EAM (force field) predicts that ZrPd4Pt4 (Cm, #8) has a G_H of 37.19 GPa, a polycrystalline Young's modulus (Hill) of 105.3 GPa, a maximum zone-centre vibrational frequency of the computational cell of 213.2 cm-1, a mixing enthalpy with respect to I4/mmm ZrPt8 and I4/mmm ZrPd8 of 5.192 meV atom⁻¹, a polycrystalline Poisson's ratio ν (Hill average) of 0.416 and a speed of sound (longitudinal, polycrystalline) of 4.134 km s⁻¹. evGW0@r2SCAN gives C10H5Cl2NO2 (P-1) (at 3 GPa) a calculated bandgap energy of 4.89 eV. HSE06 predicts that C22H22CuN8O4 (P-1, #2) has a calculated smallest valence-to-conduction band separation at the same k-point of 3.71 eV. r2SCAN predicts that a dilute Te impurity in fcc palladium (remark: it replaces Pd) has an E_sol relative to the pure solute element of -1.05 eV, a solution enthalpy at the solid solubility limit of 0.20 eV and a misfit volume ΔV of 4.9 Å³ per solute atom. r2SCAN gives Ca6IrAg5 (Cmmm, #65) a calculated bandgap energy of 0.00 eV. PBEsol gives a neutral O vacancy (next to 3 Li and 3 Ta) in Li3TaO4 (I-43m) (32-atom cell, from the pure elements) an E_f of 5.97 eV. r2SCAN gives iron tetraboride (P6_3/mmc, #194) a V/N of 7.2 Å3/atom. Experiment gives FeB4 (Pnnm) a volume of 7.28 Å³/atom (diffraction). PBEsol gives VW2 (P21/m) a ΔE_f of -0.06 eV per atom. r2SCAN gives CaCuF6 (R-3, #148) (+1.6% (0001) biaxial strain) a V/N of 13.2 Å3/atom. r2SCAN gives AgIn (P21/m) a D(E_F) of 0.27 per eV per atom. r2SCAN gives LuCu2Ni2In (P-4m2, #115) a density of 10.24 g/cc, a mean nearest-neighbour (NN) spacing of 2.599 angstrom, an a of 4.970 angstrom, a lattice parameter c of 7.016 angstrom and an average Lu-site bond length (16 nearest neighbors) of 2.945 angstrom. r2SCAN+rVV10 gives Rb2BaInSb2 (Pmc2_1, #26) a ΔE_f of -0.74 eV per atom. r2SCAN predicts that Mg3CdSe4 (P-43m, #215) has a slope of the CB edge energy vs. temperature at T = 300 K in a fixed cell of -0.28 meV/K, a ZPR_c at fixed lattice constants of -42 meV and a CBM renormalization at 300 K without thermal expansion of -106 meV. r2SCAN+rVV10 gives BaP3 (C2/m, #12) (at T = 300 K) a lattice contribution to the thermal conductivity of 2.8 W m-1 K-1, a κ_L (isotopically pure) of 2.8 W m-1 K-1, a κ_L at 100 nm grain size of 1.8 W m-1 K-1, a lattice thermal diffusivity of 1.9 mm²/s, a constant-volume heat capacity of 1.49 MJ/(m³ K) and a C_v-weighted anharmonic phonon linewidth as % of frequency of 1.6. HSE06 gives NaAs (P2_12_12_1, #19) a calculated bandgap energy of 1.14 eV. HSE06 predicts that K2CaThS4 (P2/m) has a calculated bandgap energy of 3.24 eV. r2SCAN predicts that Zn2PbSiAs4 (I-4) has a ΔE_f of -0.19 eV per atom. LDA gives Zr3TiO8 (P-43m) a calculated minimum direct band gap of 3.466 eV. r2SCAN gives Y3RuSn3 (C2/m, #12) an elastic stiffness constant C44 of 52.3 GPa, an elastic stiffness constant C55 of 32.1 GPa, an elastic stiffness constant C66 of 32.5 GPa, an elastic stiffness constant C15 of -1.3 GPa, an elastic stiffness constant C25 of 2.1 GPa and an elastic stiffness constant C35 of 5.5 GPa. r2SCAN+rVV10 predicts that a film of orthorhombic HfSi(210) on fcc Cu(100) has an ideal work of separation of 3.08 J/m², a shortest nearest-neighbor distance across the interface of 2.34 angstrom and a contact potential difference of -0.484 eV. HSE06 predicts that a Li(i)-Zn(Ga) pair in wurtzite gallium nitride (P6_3mc, #186) (remark: shallow levels aren't counted) has a charge state stable across the entire band gap of 0 e. r2SCAN predicts that YMn4Ge6 (I-42m, #121) has a mean Bader basin volume V_Bader of Y of 15.8 Å3, a mean Bader basin volume V_Bader of Mn of 12.2 Å3 and a mean Bader basin volume V_Bader of Ge of 19.8 Å3. r2SCAN gives Ti4PdAu (P4/mmm, #123) a ΔE_f of -0.41 eV per atom. ensemble Monte Carlo (on r2SCAN's valleys corrected by HSE06) gives KLaCd2Te2S2 (P-3m1, #164) (bands: hse06, direction: fastest, kelvin: 300, field: 100, length: 50) (remark: still rising where the simulation ends) a maximum of the electron velocity–field curve of 0.82 10⁷ cm/s.